{"formula": "NaGaTe2 (sodium gallium telluride)", "sg": "I4/mcm", "case": "at 300 K", "xc": "r2SCAN+rVV10", "frequency below which phonons contribute 50% of κ_L in 100 nm grains [cm⁻¹]": 54, "frequency below which phonons contribute 90% of κ_L in 100 nm grains [cm⁻¹]": 201}
{"formula": "Ag4P3Se4", "sg": "P-1", "xc": "DFT (r2SCAN)", "effective mass of electrons at an angle of 26° to [11−1] [mₑ]": 0.38, "electron effective mass at 17° from the normal to the ac plane [mₑ]": 0.42, "effective mass of electrons at an angle of 4° to [101] [mₑ]": 0.90}
{"formula": "C2H4LiNaO5", "sg": "P-1", "xc": "r2SCAN+rVV10", "mean Bader basin volume V_Bader of Na [Å3]": 8.2, "mean Bader basin volume V_Bader of Li [Å3]": 3.0, "mean Bader basin volume V_Bader of H [Å3]": 4.2, "mean Bader basin volume V_Bader of C [Å3]": 6.2, "mean Bader basin volume V_Bader of O [Å3]": 17.9}
{"formula": "Sc3SiTe2", "sg": "Immm", "xc": "Eliashberg theory (on r2SCAN's linear response, with PBEsol's spin-orbit correction)", "electronic heat capacity coefficient calculated with r2SCAN, after any correction for spin-orbit interaction [mJ/(mol K²)]": 7.56, "T_c (anisotropic Eliashberg, r2SCAN, any SOC correction included) [K]": 0.0, "electron-phonon coupling strength from r²SCAN with any correction for spin-orbit interaction": 0.23, "r2SCAN superconducting transition temperature from isotropic Eliashberg theory including any spin-orbit correction [K]": 0.0, "λ⟨ω²⟩ [meV²]": 111, "logarithmic moment ω_log of the Eliashberg spectral function at the r2SCAN level, after any spin-orbit correction [meV]": 17.8}
{"formula": "MgZn7O8", "sg": "P3m1", "case": "(21-30) surface", "xc": "DFT (r2SCAN)", "specific surface energy [J/m^2]": 1.2}
{"formula": "Ag4InGa2", "sg": "Cmmm", "xc": "DFT (r2SCAN)", "400–700 nm absorption cross section per volume of a sphere in water in the small-particle limit [μm²/μm³]": 12, "700–1350 nm absorption cross section per volume of a sphere in water in the small-particle limit [μm²/μm³]": 2.9}
{"formula": "germanium-arsenic-tellurium glass (36 at.% Ge, 18 at.% As and 46 at.% Te)", "xc": "r2SCAN+rVV10", "remark": "a learned potential made the glass; this method failed its lab check; its conductivities tend to be low", "Allen–Feldman thermal conductivity κ_AF at room temperature [W/(m K)]": 0.151, "300 K thermal diffusivity [mm²/s]": 0.117}
{"formula": "MgIr6Al5 intermetallic", "sg": "Immm", "xc": "DFT (r2SCAN)", "optical dielectric constant (real part, 633 nm)": 1.5, "imaginary relative permittivity (2nk) at 633 nm": 15}
{"formula": "Ra2SrReO6 (radium strontium rhenium oxide)", "sg": "R-3", "xc": "DFT (r2SCAN)", "net magnetization [μ_B/atom]": 0.1}
{"formula": "MgGeAs2", "sg": "I-42d", "case": "at 0.5 GPa", "xc": "DFT-PBEsol", "volume per atom [A^3/atom]": 24}
{"formula": "Sr2LaGa11O20", "sg": "Cm", "xc": "r2SCAN+SOC", "magnitude of the valence-band spin splitting [meV]": 0.00, "SOC-induced conduction-band spin splitting [meV]": 0.00}
{"formula": "Pt2VGa intermetallic", "sg": "P4/mmm", "xc": "r2SCAN+SOC", "m_orb(V) for M ∥ c [μ_B]": -0.004, "orbital magnetic moment of vanadium with spins along the a axis [μ_B]": 0.042}
{"formula": "MgYPd2 intermetallic", "sg": "Fm-3m", "xc": "hybrid DFT (HSE06)", "density of electronic states g(E) within roughly 0.2 eV on either side of the Fermi level [states/eV per atom]": 0.377, "mean magnitude of the group velocity on the Fermi surface [10⁵ m/s]": 9.273}
{"formula": "InZrSeS", "sg": "R3m", "xc": "DFT (r2SCAN)", "mean Bader basin volume V_Bader of In [Å3]": 30.0, "mean Bader basin volume V_Bader of Zr [Å3]": 13.2, "mean Bader basin volume V_Bader of Se [Å3]": 29.3, "mean Bader basin volume V_Bader of S [Å3]": 26.2}
{"formula": "ordered In0.6Al0.4As0.4Sb0.6", "sg": "Cm", "case": "+1% biaxial strain in the (001) plane", "xc": "DFT-PBEsol", "volume per atom [A^3/atom]": 30}
{"formula": "PtAu4Zn5 intermetallic", "sg": "P4/mmm", "xc": "DFT (r2SCAN)", "density of states at the Fermi energy [per eV per atom]": 0.26}
{"formula": "hexagonal Li3P", "case": "holes in the valence band", "xc": "r2SCAN+SOC", "remark": "The undoped crystal's own electrons and holes change the coefficient by 10 μV/K or more up to 10¹⁸ per cm³ at 900 K, and the second set's often at heavier doping and lower temperature too. Those values hang on the gap, and on giving electrons and holes the same relaxation time. r2SCAN usually makes a gap too narrow. HSE06 gives these bands a gap of 1.28 eV", "thermopower S with 1e+18 carriers/cm³ at room temperature [μV/K]": 576, "thermopower S with 1e+19 carriers/cm³ at room temperature [μV/K]": 379, "thermopower S with 1e+20 carriers/cm³ at room temperature [μV/K]": 194, "thermopower S with 1e+21 carriers/cm³ at room temperature [μV/K]": 52}
{"formula": "Si2P3H", "sg": "Cc", "xc": "the study of doping limits (r2SCAN, against HSE06's band edges)", "upper limit of the Fermi level under n-type doping, measured down from the CBM [eV]": 0.43}
{"formula": "ScCu8In3", "sg": "R3m", "xc": "DFT (r2SCAN)", "mean Bader basin volume V_Bader of Sc [Å3]": 11.0, "mean Bader basin volume V_Bader of Cu [Å3]": 13.5, "mean Bader basin volume V_Bader of In [Å3]": 18.4}
{"formula": "SbSBr", "sg": "Pnma", "case": "at 300 K", "xc": "r2SCAN+rVV10", "phonon frequency at which cumulative κ_lat reaches 50% of the total [cm⁻¹]": 40, "phonon frequency at which cumulative κ_lat reaches 90% of the total [cm⁻¹]": 102}
{"formula": "Fe2(O2)F5", "sg": "Imma", "xc": "r2SCAN+U", "V_zz at the O nucleus [×10²¹ V/m²]": 17.5, "electric field gradient asymmetry η at the oxygen nucleus": 0.31, "O NQCC (absolute value) [MHz]": 10.8, "highest-frequency O NQR line [MHz]": 3.19}
{"formula": "La2MgZnTe5 (lanthanum magnesium zinc telluride)", "sg": "Cmc21", "case": "La vacancy defect (Vac(La)), site 4a at 0 0.11 0", "xc": "r2SCAN+rVV10 with HSE06 band edges", "remark": "further charges may be stable", "number of unpaired electrons in the +1 charge state": 0.00, "number of unpaired electrons in the -1 charge state": 0.00, "number of unpaired electrons in the -2 charge state": 1, "number of unpaired electrons in the -3 charge state": 0.00}
{"formula": "ZnIr2Ge (zinc iridium germanide)", "sg": "Fm-3m", "xc": "WC", "density of electronic states g(E) within roughly 0.2 eV on either side of the Fermi level [states/eV per atom]": 0.408}
{"formula": "HoRh3C", "sg": "Pm-3m", "xc": "DFT (r2SCAN)", "400–700 nm absorption cross section per volume of a sphere in water in the small-particle limit [μm²/μm³]": 11, "700–1350 nm absorption cross section per volume of a sphere in water in the small-particle limit [μm²/μm³]": 3.6}
{"formula": "Na2SiSeO6", "sg": "R3", "case": "on the lattice of Na2SiTeO6", "xc": "r2SCAN+D3(BJ)", "lowest zone-centre optic mode frequency (negative when imaginary) [cm⁻¹]": 193.4, "⟨ε_∞⟩": 3.187, "directionally averaged long-wavelength refractive index": 1.785, "birefringence (n_e − n_o)": -0.255}
{"formula": "cubic SrS(100) grown on cubic CaO(100)", "xc": "r2SCAN+rVV10 with HSE06 band edges", "valence band offset of the film with respect to the substrate [eV]": 0.524, "conduction band offset of the film with respect to the substrate [eV]": -1.37}
{"formula": "BaAg2AlSn intermetallic", "sg": "Imm2", "xc": "PET-OMat-S (machine-learned potential)", "remark": "without LO-TO splitting", "highest Γ-point phonon frequency [cm⁻¹]": 250}
{"formula": "AgCu intermetallic", "sg": "P4mm", "case": "Li-for-Ag substitution (Li(Ag)) (site 2 of 5), 1 in 20", "xc": "DFT (r2SCAN)", "cell length a [angstrom]": 2.849, "c-axis lattice parameter [angstrom]": 17.62, "mean distance between the dopant and its 13 nearest neighbours [angstrom]": 2.825, "relative change in volume per atom [%]": -0.536}
{"formula": "Ba4Co6F19 (barium cobalt fluoride)", "sg": "C2", "xc": "r2SCAN+U", "stiffness matrix element C44 [GPa]": 26.9, "stiffness matrix element C55 [GPa]": 32.8, "stiffness matrix element C66 [GPa]": 28.0, "stiffness matrix element C15 [GPa]": -1.1, "stiffness matrix element C25 [GPa]": -1.1, "stiffness matrix element C35 [GPa]": -1.6}
{"formula": "Sr2OsO6", "sg": "P21/c", "xc": "DFT (r2SCAN)", "electron DOS effective mass [mₑ]": 1.8, "CB effective density of states at room temperature [per cm³]": 6.1e+19, "energy offset of the second conduction band from the first [eV]": 0.21, "effective mass of holes [mₑ]": 13, "density of states effective mass of holes [mₑ]": 20, "effective valence band density of states (300 K) [per cm³]": 2.2e+21}
{"formula": "D022 NbPd3", "sg": "I4/mmm", "case": "+3% biaxial strain in the (110) plane", "xc": "DFT (r2SCAN)", "cell length a [angstrom]": 3.925, "c-axis lattice parameter [angstrom]": 8.269, "theoretical density [g/cc]": 10.76, "mean nearest-neighbour (NN) spacing [angstrom]": 2.704, "shortest Nb–X distance (X in the first shell) [angstrom]": 2.704, "maximum first-shell bond length around niobium [angstrom]": 2.850, "experiment": "unstrained NbPd3 (I4/mmm): a = 3.895, c = 7.913 Å (diffraction)"}
{"formula": "Ba3Tb4O9 (barium terbium oxide)", "sg": "P21", "case": "(22-3) surface plane", "xc": "DFT (r2SCAN)", "specific surface energy [J/m^2]": 1.0}